Simulation summary

At the r²SCAN+rVV10 level, CsRb3H4 (I4/mmm) shows a V/N of 27.6 Å³ per atom. At the DFT-HSE06 level, ramsdellite TiO<sub>2</sub> (Pnma) (+3% uniaxial strain along [010]) shows a V/N of 11.5 Å³ per atom. Measurements on unstrained TiO2 (Pnma) find a volume of 11.43 Å³/atom (diffraction). According to r²SCAN+rVV10, Mo1 Pt3 (R-3m) has a V/N of 15.1 Å³ per atom. According to DFT-r2SCAN, MoSi2-type TaNi<sub>2</sub> has a V/N of 12.9 Å³ per atom. In experiments on TaNi2 (I4/mmm), the volume is 13.11 Å³/atom (diffraction). At the r²SCAN+rVV10 level, Ag3ReI2Br6 (C2/m) shows a V/N of 28.5 Å³ per atom. At the CHGNet 0.3.0 (machine-learned potential) level, Ag3 Sn1 Sr4 (Pmm2) (+1% biaxial strain in the (001) plane) shows a V/N of 33.7 Å³ per atom. At the r²SCAN+D4 level, rock-salt CaO (Fm-3m) shows a V/N of 13.7 Å³ per atom. Experimentally, it has a volume of 13.92 Å³/atom (300 K, diffraction). According to DFT-PBEsol, Co2 Cr1 Ru3 (Amm2) has a V/N of 11.9 Å³ per atom. According to DFT-r2SCAN, Al1 Fe1 (Pm-3m) (no spin) has a V/N of 11.5 Å³ per atom. Experiment gives Al1 Fe1 (Pm-3m) a volume of 12.32 Å³/atom (diffraction). According to r²SCAN+U, Au2 Cu1 Fe1 O6 (C2/c) has a V/N of 11.6 Å³ per atom. According to CHGNet 0.3.0 (machine-learned potential), Al3 As2 In4 P5 (R3m) (at 6 GPa) has a V/N of 22.4 Å³ per atom. According to DFT-HSE06, LiScAgAl (I-4m2) has a V/N of 16.9 Å³ per atom. At the DFT-r2SCAN level, Fe1 Nb2 Si2 (Immm) shows a V/N of 14.3 Å³ per atom. According to DFT-r2SCAN, SrSiTeO6 (P312) has a V/N of 12.8 Å³ per atom. According to r²SCAN+rVV10, Nb3 O24 Sc11 (P1) has a V/N of 11.3 Å³ per atom. According to rev-vdW-DF2, Ca1 Co2 Ge2 (I4/mmm) has a V/N of 16.3 Å³ per atom. According to DFT-r2SCAN, Pt5 W1 (Cmmm) has a V/N of 15.3 Å³ per atom. At the r²SCAN+rVV10 level, Ag2HgGeTe2S2 (C2) shows a V/N of 26.4 Å³ per atom. At the DFT-r2SCAN level, Ag2 Ga2 Y1 (I4/mmm) (at 10 GPa) shows a V/N of 17.9 Å³ per atom. At the HSEsol level, Cs17Pr18AuS36 (Amm2) shows a V/N of 30.8 Å³ per atom. According to DFT-PBEsol, Al1 As4 Ga1 In8 P6 (C2) has a V/N of 25.4 Å³ per atom. At the MS0 level, Lu1 Na1 Te2 (R-3m) shows a V/N of 30.5 Å³ per atom. According to DFT-PBEsol, Ge5 Se3 Sn2 Te4 (Cm) (+2% biaxial strain in the (100) plane) has a V/N of 27.4 Å³ per atom. At the r²SCAN+rVV10 level, Br6 Ce1 Cu1 Rb1 (P-1) shows a V/N of 35.7 Å³ per atom.